Computed values

HSE06 run on Cu₃VSe₂Te₂ (Cmm2), ordered P1 structure finished: cell volume per atom = 24.6 Å3/atom
PET-OMat-S (machine-learned potential) run on Hf₂Si₃C₄Ge (R3m), 6 GPa finished: cell volume per atom = 14.0 Å3/atom
LAK run on Cs2PdCl4 (P4/mmm) finished: cell volume per atom = 37.4 Å3/atom [lab value: volume 36.76 Å³/atom (diffraction)]
r2SCAN run on Sc₆ZrS₈ (Fm-3m) finished: cell volume per atom = 18.6 Å3/atom